Simulation summary

With PET-MAD-S 1.6 (machine-learned potential), we obtain for BaSnN2 (P4/nmm) a volume per atom of 18 Å^3/atom.
With r2SCAN, we obtain for Hf4C2AsSe (#187) a volume per atom of 16 Å^3/atom.
With r2SCAN, we obtain for Pd2Pt9Zn (#123) a volume per atom of 15 Å^3/atom.
Calculations on Ra3GeO (#194) with r²SCAN+rVV10 yield a volume per atom of 33 Å^3/atom.
Calculations on Rb2PdS2 (#71) (uniaxial strain ε = +1% along [100]) with r²SCAN+SOC yield a volume per atom of 27 Å^3/atom.
Calculations on Cs2Fe2HfO3(PO4)2 (#150) with HSE06 yield a volume per atom of 17 Å^3/atom.
Calculations on CaGe2O5 (#2) with r2SCAN yield a volume per atom of 11 Å^3/atom. In experiments on it, the volume is 11.35 Å³/atom (diffraction).
With r2SCAN, we obtain for Zr2SnO2 (#139) a volume per atom of 16 Å^3/atom.
Calculations on RbHgAlF6 (#149) with r2SCAN yield a volume per atom of 18 Å^3/atom.
Calculations on Cu2HgBr2ClI (#1) with PET-OMAD-S (machine-learned potential) yield a volume per atom of 27 Å^3/atom.
With PET-MAD-S 1.6 (machine-learned potential), we obtain for ordered MgBiS2I0.5Br0.5 (#8) a volume per atom of 25 Å^3/atom.
With r2SCAN, we obtain for Ga2Sn3 (R-3c) a volume per atom of 25 Å^3/atom.
Calculations on SnSi6C3Ge4 (#160) with GFN1-xTB (tight binding) yield a volume per atom of 18 Å^3/atom.
With r2SCAN, we obtain for ordered Nb2BSn0.5Ge0.5 (#187) a volume per atom of 16 Å^3/atom.
With rVV10, we obtain for C8H7BrO2 (#2) ((001) in-plane biaxial strain of -2%) a volume per atom of 10 Å^3/atom. Experiment gives unstrained C8H7BrO2 (P-1) a volume of 10.70 Å³/atom (173 K, diffraction).
With r²SCAN+U, we obtain for La4MgFe2O12 (#148) a volume per atom of 12 Å^3/atom.